Calculated properties

| compound | space group | lab value | functional | result |
|---|---|---|---|---|
| Ag | C2/m, no. 12 | Ag (Fm-3m): density 10.5 g/cm³ (pure), cohesive energy 3 eV per atom (sublimation energy) | r²SCAN+rVV10 | ρ_calc 9.74 g/cm^3; decomposition energy ΔEd (compound minus competing phases) 72 meV/atom; cohesive energy per atom 3.10 eV per atom; total density of states (TDOS) at EF 0.27 per eV per atom |
| cubic perovskite SrMnO3 | - | - | r2SCAN | ρ_calc 5.758 g/cm^3; mean nearest-neighbour distance 2.058 Å; average nearest-neighbor distance around Mn (CN = 6) 1.901 Å |
| spinel ZnAl2S4 | - | volume 17.88 Å³/atom (diffraction) | r2SCAN | mean atomic volume 17.9 Å3/atom |
| MoNi6Au | P4/mmm | - | r2SCAN | elastic constant C11 306 GPa; elastic constant C12 181 GPa; elastic constant C13 179 GPa; elastic constant C33 305 GPa; elastic constant C44 117 GPa; elastic constant C66 130 GPa |